First-principles data

Formula, Space group, Method, Remark, Result, experiment
Al2 Fe1 La1 Mg1, P4/mmm, r2SCAN, -, energy above the hull (EAH) 150 meV atom⁻¹; atomisation energy per atom 3.69 eV atom⁻¹; DOS(E_F) 0.31 per eV per atom; γ_band 3.60 mJ/(mol K²); crystal density 4.33 g/cc, -
Co1 Ge1 Y1, Pnma, PBEsol+DMFT at 600 K with a fixed double counting, -, share of the density of states projected onto magnetic ions at the poorer gap edge in dynamical mean-field theory (0 if there is no gap or a wide band sets it) 0.00 %; electronic heat capacity coefficient by DMFT 6.9 mJ/(mol K²), "Sommerfeld coefficient = 6.6 mJ/(mol K²) (below 10 K, from the specific heat, on a single crystal)"
Au3 Ba1 In3, Pmmn, r2SCAN, -, energy above the hull (EAH) 0.0 meV atom⁻¹; atomisation energy per atom 3.37 eV atom⁻¹; DOS(E_F) 0.38 per eV per atom; γ_band 6.30 mJ/(mol K²); crystal density 10.49 g/cc; formation energy per atom including spin-orbit coupling -0.590 eV atom⁻¹, -
amorphous In-Si-O (cation ratio In:Si = 93:7), -, r2SCAN+rVV10, a learned potential made the glass, vibrational contribution to the entropy at room temperature 2.63 k_B per atom; vibrational zero-point energy 63.4 meV atom⁻¹, -